DFT results

crystal & space group & system & functional & remark & result & measured \\
\hline
δ-GaSe & - & +4.5% shear, axes [1$\bar{1}$00] and [11$\bar{2}$0] & rev-vdW-DF2 & - & direction-averaged hole mass m$_h$ (harmonic mean) 0.191 m0; strain-induced change in total energy 5.271 meV atom⁻¹; shear stress 1.510 GPa & GaSe (P63mc): hole mass = 2.16 m_e (film, 1 layer, in the basal plane, room-temperature ARPES) \\
Ni$_2$HfSnO$_6$ & R3, no. 146 & - & r2SCAN+U & - & modulus of rigidity 90.2 GPa; Young's modulus of elasticity 235 GPa; Poisson's coefficient ν 0.30; ρ 7.61 g/cc; K 195 GPa; A$_U$ 0.08 & - \\
stannite Ag$_2$CdGeSe$_4$ & - & $\mathrm{Ge_{Cd}}$ defect, in the growth regime where the defect forms most readily & r2SCAN+rVV10 with HSE06 band edges & - & E$_f$(q = +2, E$_F$ = E$_{VBM}$) 0.17 eV; E$_f$(q = +1, E$_F$ = E$_{VBM}$) 0.35 eV; E$_f$(q = 0, E$_F$ = E$_{VBM}$) 0.61 eV; E$_f$(q = -1, E$_F$ = E$_{VBM}$) 2.08 eV & - \\
Cu$_9$O$_2$(PO$_4$)$_4$(OH)$_2$ & P$\bar{1}$, no. 2 & - & r2SCAN+U & - & total magnetic moment per atom 0.00 μ_B/atom & - \\
Cs$_2$TlMnCl$_6$ & P4/mmm, no. 123 & - & HSE06 & - & calculated VBM–CBM gap 0.00 eV & - \\
Sc$_8$SiTe$_4$Se$_3$ & R$\bar{3}$m, no. 166 & - & HSE06 & - & calculated VBM–CBM gap 0.00 eV & - \\
LaNb on amorphous ZrO2 & - & - & r2SCAN with HSE06 band edges & a learned potential made the glass; doubtful & E$_F$ − E$_v$ at the interface 4.344 eV & - \\
CuAgO & Pn-3m & random alloy & r2SCAN & The cell didn't keep the structure that is given, since it was strained by 7%, so its values are those of a distorted form & mean Cu–O bond distance in the given structure 1.82 angstrom; mean Ag–O bond distance in the given structure 2.11 angstrom & - \\
BaNbAs2 & R-3m & - & OFR2 & doubtful: it includes the strain energy of another functional's geometry & ΔH$_f$ -0.80 eV atom⁻¹ & - \\
CaAg$_4$Sn$_{12}$ & Im$\bar{3}$, no. 204 & - & r2SCAN & - & silver 4d occupation number per atom 9.7; occupied Ag 4d band center relative to the Fermi level -5.66 eV; tin 5s occupation number per atom 1.6; occupied Sn 5s band center relative to the Fermi level -7.06 eV; tin 5p occupation number per atom 2.6; occupied Sn 5p band center relative to the Fermi level -2.73 eV & - \\
BaZrGe$_3$O$_9$ & P$\bar{6}$c2, no. 188 & - & r2SCAN & - & germanium 4p occupation number per atom 1.0; Ge 4p-band center vs. VBM (occupied states) -3.75 eV; oxygen 2p occupation number per atom 5.0; O 2p-band center vs. VBM (occupied states) -1.94 eV & - \\
YScSb & I4/mmm & - & r2SCAN & without LO-TO splitting & ω$_{max}$(Γ) 240 cm^-1 & - \\